Calculated properties

## LiV2O4 spinel, u: 3.5, double counting: following, kelvin: 600
PBEsol+DMFT at 600 K with U = 3.5 eV, paramagnetic results
PM-state E_gap (DMFT): 0.0 eV
effective mass enhancement from dynamical mean-field theory: 2.7
DMFT Sommerfeld coefficient Cel/T per formula unit: 105.6 mJ/(mol K²)
DMFT long-time local moment along one axis in the paramagnetic state, maximum over sites: 1.1 μB
max. local √⟨m_z²⟩ (DMFT): 1.77 μB
experiment: LiV2O4 (Fd-3m): Sommerfeld coefficient 427 mJ/(mol K²) (extrapolated to 0 K, by heat-pulse calorimetry, on a polycrystal)

## WGe2Ru in Fm-3m
PET-OMAD-S (machine-learned potential) results
minimum optical phonon frequency ω_min at the Γ point (imaginary modes negative): 112.8 cm⁻¹
average linear thermal expansion coefficient at room temperature: 11.57 10⁻⁶/K
Grüneisen γ(300 K): 2.741
Cp at room temperature: 98.12 J/(mol K)
standard entropy at 298.15 K: 146.04 J/(mol K)